{"compound": "TiP2S7", "space_group": "#43", "method": "a learned potential, quasi-harmonic to first order, on a structure that the potential relaxed and DFT didn't", "mean linear thermal expansion at 300 K by a learned potential [10⁻⁶/K]": 16.8, "mean Grüneisen parameter at 300 K by a learned potential": 0.42, "thermal pressure coefficient at 300 K by a learned potential [MPa/K]": 0.59, "thermal expansion along a at 300 K by a learned potential [10⁻⁶/K]": 30.1, "thermal expansion along b at 300 K by a learned potential [10⁻⁶/K]": 1.5, "thermal expansion along c at 300 K by a learned potential [10⁻⁶/K]": 18.9}
{"compound": "Na2AuSb", "space_group": "Cmcm", "method": "PET-OMAD, quasi-harmonic to first order (on a structure that the potential relaxed and DFT didn't)", "mean linear thermal expansion at 300 K by a learned potential [10⁻⁶/K]": 27.8, "mean Grüneisen parameter at 300 K by a learned potential": 1.39, "thermal expansion along a at 300 K by a learned potential [10⁻⁶/K]": 30.8, "thermal expansion along b at 300 K by a learned potential [10⁻⁶/K]": 33.0, "thermal expansion along c at 300 K by a learned potential [10⁻⁶/K]": 19.5}
{"compound": "rutile MnO2", "method": "a learned potential, quasi-harmonic to first order, on a structure that the potential relaxed and DFT didn't", "mean linear thermal expansion at 300 K by a learned potential [10⁻⁶/K]": 5.2, "mean linear thermal expansion from 300 to 1000 K by a learned potential [10⁻⁶/K]": 7.0, "mean Grüneisen parameter at 300 K by a learned potential": 1.15, "thermal pressure coefficient at 300 K by a learned potential [MPa/K]": 3.61, "thermal expansion along a at 300 K by a learned potential [10⁻⁶/K]": 4.8, "thermal expansion along b at 300 K by a learned potential [10⁻⁶/K]": 4.8, "observed": "linear thermal expansion coefficient = 8.53 10⁻⁶/K (powder, 298 to 673 K, high-temperature in situ X-ray diffraction in air), linear thermal expansion coefficient = 9.3 10⁻⁶/K (powder, in the basal plane, 298 to 673 K, high-temperature in situ X-ray diffraction in air)"}
{"compound": "Ba2Pd3Ge5", "space_group": "#72", "method": "a learned potential, quasi-harmonic to first order, on a structure that the potential relaxed and DFT didn't", "mean linear thermal expansion at 300 K by a learned potential [10⁻⁶/K]": 15.1, "mean Grüneisen parameter at 300 K by a learned potential": 1.88, "thermal pressure coefficient at 300 K by a learned potential [MPa/K]": 3.64, "thermal expansion along a at 300 K by a learned potential [10⁻⁶/K]": 11.8, "thermal expansion along b at 300 K by a learned potential [10⁻⁶/K]": 20.0, "thermal expansion along c at 300 K by a learned potential [10⁻⁶/K]": 13.6}
{"compound": "CaAuHg", "space_group": "#189", "method": "PET-OMAD, quasi-harmonic to first order, on a structure that the potential relaxed and DFT didn't", "mean linear thermal expansion at 300 K by a learned potential [10⁻⁶/K]": 21.2, "thermal expansion along a at 300 K by a learned potential [10⁻⁶/K]": 16.6, "thermal expansion along b at 300 K by a learned potential [10⁻⁶/K]": 16.6, "thermal expansion along c at 300 K by a learned potential [10⁻⁶/K]": 30.3}
{"compound": "M′-type SmTaO4", "method": "a learned potential, quasi-harmonic to first order, on a structure that the potential relaxed and DFT didn't", "mean linear thermal expansion at 300 K by a learned potential [10⁻⁶/K]": 7.0, "mean linear thermal expansion from 300 to 1000 K by a learned potential [10⁻⁶/K]": 8.1, "mean Grüneisen parameter at 300 K by a learned potential": 1.28, "thermal pressure coefficient at 300 K by a learned potential [MPa/K]": 3.18}
{"compound": "BeFe2(TeO3)4", "space_group": "#122", "method": "a learned potential, quasi-harmonic to first order, on a structure that the potential relaxed and DFT didn't", "mean linear thermal expansion at 300 K by a learned potential [10⁻⁶/K]": 9.4, "mean linear thermal expansion from 300 to 1000 K by a learned potential [10⁻⁶/K]": 10.7, "mean Grüneisen parameter at 300 K by a learned potential": 0.52, "thermal pressure coefficient at 300 K by a learned potential [MPa/K]": 1.07, "thermal expansion along a at 300 K by a learned potential [10⁻⁶/K]": 9.8, "thermal expansion along b at 300 K by a learned potential [10⁻⁶/K]": 9.8}
{"compound": "Cu4AsP", "space_group": "#123", "method": "a learned potential, quasi-harmonic to first order, on a structure that the potential relaxed and DFT didn't", "mean linear thermal expansion at 300 K by a learned potential [10⁻⁶/K]": 14.8, "mean linear thermal expansion from 300 to 1000 K by a learned potential [10⁻⁶/K]": 15.5, "mean Grüneisen parameter at 300 K by a learned potential": 1.91, "thermal pressure coefficient at 300 K by a learned potential [MPa/K]": 5.18, "thermal expansion along a at 300 K by a learned potential [10⁻⁶/K]": 17.7, "thermal expansion along b at 300 K by a learned potential [10⁻⁶/K]": 17.7}
{"compound": "Mg2Ir3Ge", "space_group": "#194", "method": "a learned potential, quasi-harmonic to first order, on a structure that the potential relaxed and DFT didn't", "mean linear thermal expansion at 300 K by a learned potential [10⁻⁶/K]": 12.1, "mean linear thermal expansion from 300 to 1000 K by a learned potential [10⁻⁶/K]": 12.5, "mean Grüneisen parameter at 300 K by a learned potential": 2.62, "thermal pressure coefficient at 300 K by a learned potential [MPa/K]": 6.47, "thermal expansion along a at 300 K by a learned potential [10⁻⁶/K]": 14.3, "thermal expansion along b at 300 K by a learned potential [10⁻⁶/K]": 14.3}
{"compound": "LuNbC2", "space_group": "R-3m", "method": "a learned potential, quasi-harmonic to first order, on a structure that the potential relaxed and DFT didn't", "mean linear thermal expansion at 300 K by a learned potential [10⁻⁶/K]": 7.6, "mean linear thermal expansion from 300 to 1000 K by a learned potential [10⁻⁶/K]": 8.7, "mean Grüneisen parameter at 300 K by a learned potential": 2.01, "thermal pressure coefficient at 300 K by a learned potential [MPa/K]": 5.10, "thermal expansion along a at 300 K by a learned potential [10⁻⁶/K]": 7.9, "thermal expansion along b at 300 K by a learned potential [10⁻⁶/K]": 7.9}
{"compound": "CdCN2", "space_group": "#166", "method": "PET-MAD, quasi-harmonic to first order (on a structure that the potential relaxed and DFT didn't)", "mean linear thermal expansion at 300 K by a learned potential [10⁻⁶/K]": 10.3, "mean linear thermal expansion from 300 to 1000 K by a learned potential [10⁻⁶/K]": 11.3, "thermal expansion along a at 300 K by a learned potential [10⁻⁶/K]": 10.1, "thermal expansion along b at 300 K by a learned potential [10⁻⁶/K]": 10.1, "thermal expansion along c at 300 K by a learned potential [10⁻⁶/K]": 10.7}
{"compound": "LiZn2BO4", "space_group": "#7", "method": "PET-OMAD, quasi-harmonic to first order (on a structure that the potential relaxed and DFT didn't)", "mean linear thermal expansion at 300 K by a learned potential [10⁻⁶/K]": 7.0, "mean linear thermal expansion from 300 to 1000 K by a learned potential [10⁻⁶/K]": 9.6, "mean Grüneisen parameter at 300 K by a learned potential": 0.93}
{"compound": "AgCd", "space_group": "Pnma", "method": "PET-OMat, quasi-harmonic to first order (on a structure that the potential relaxed and DFT didn't)", "mean linear thermal expansion at 300 K by a learned potential [10⁻⁶/K]": 31.1, "thermal expansion along a at 300 K by a learned potential [10⁻⁶/K]": 7.3, "thermal expansion along b at 300 K by a learned potential [10⁻⁶/K]": 47.6, "thermal expansion along c at 300 K by a learned potential [10⁻⁶/K]": 38.5, "observed": "AgCd (Pm-3m): linear thermal expansion coefficient = 20 10⁻⁶/K (293 K); AgCd (cubic, Pm-3m): linear thermal expansion coefficient = 20 10⁻⁶/K (298 K)"}
{"compound": "LiCoF4", "space_group": "#65", "method": "PET-OMat, quasi-harmonic to first order, on a structure that the potential relaxed and DFT didn't", "mean linear thermal expansion at 300 K by a learned potential [10⁻⁶/K]": 33.1, "mean Grüneisen parameter at 300 K by a learned potential": 1.60, "thermal pressure coefficient at 300 K by a learned potential [MPa/K]": 5.01, "thermal expansion along a at 300 K by a learned potential [10⁻⁶/K]": 20.0, "thermal expansion along b at 300 K by a learned potential [10⁻⁶/K]": 83.0, "thermal expansion along c at 300 K by a learned potential [10⁻⁶/K]": -3.7}
{"compound": "LiAuSn", "space_group": "#62", "method": "a learned potential, quasi-harmonic to first order, on a structure that the potential relaxed and DFT didn't", "mean linear thermal expansion at 300 K by a learned potential [10⁻⁶/K]": 23.1, "mean Grüneisen parameter at 300 K by a learned potential": 2.13, "thermal pressure coefficient at 300 K by a learned potential [MPa/K]": 4.39, "thermal expansion along a at 300 K by a learned potential [10⁻⁶/K]": 35.7, "thermal expansion along b at 300 K by a learned potential [10⁻⁶/K]": 2.0, "thermal expansion along c at 300 K by a learned potential [10⁻⁶/K]": 31.5}
{"compound": "LuYSnC", "space_group": "#186", "method": "a learned potential, quasi-harmonic to first order, on a structure that the potential relaxed and DFT didn't", "mean linear thermal expansion at 300 K by a learned potential [10⁻⁶/K]": 9.0, "mean linear thermal expansion from 300 to 1000 K by a learned potential [10⁻⁶/K]": 9.6, "mean Grüneisen parameter at 300 K by a learned potential": 1.39, "thermal pressure coefficient at 300 K by a learned potential [MPa/K]": 2.42, "thermal expansion along a at 300 K by a learned potential [10⁻⁶/K]": 10.6, "thermal expansion along b at 300 K by a learned potential [10⁻⁶/K]": 10.6}